{"compound": "Ca₂FeReO₆", "space_group": "#14", "measured": "bulk modulus = 189 GPa (powder, 295 K, synchrotron XRD in a diamond anvil cell to about 30 GPa)", "method": "r2SCAN+U", "gap slope with pressure [meV/GPa]": -14.6, "calculated gap slope with log volume [eV]": 2.12, "calculated least direct gap slope with log volume [eV]": 1.24, "log moment slope with log volume": -0.11, "hydrostatic bulk modulus [GPa]": 146}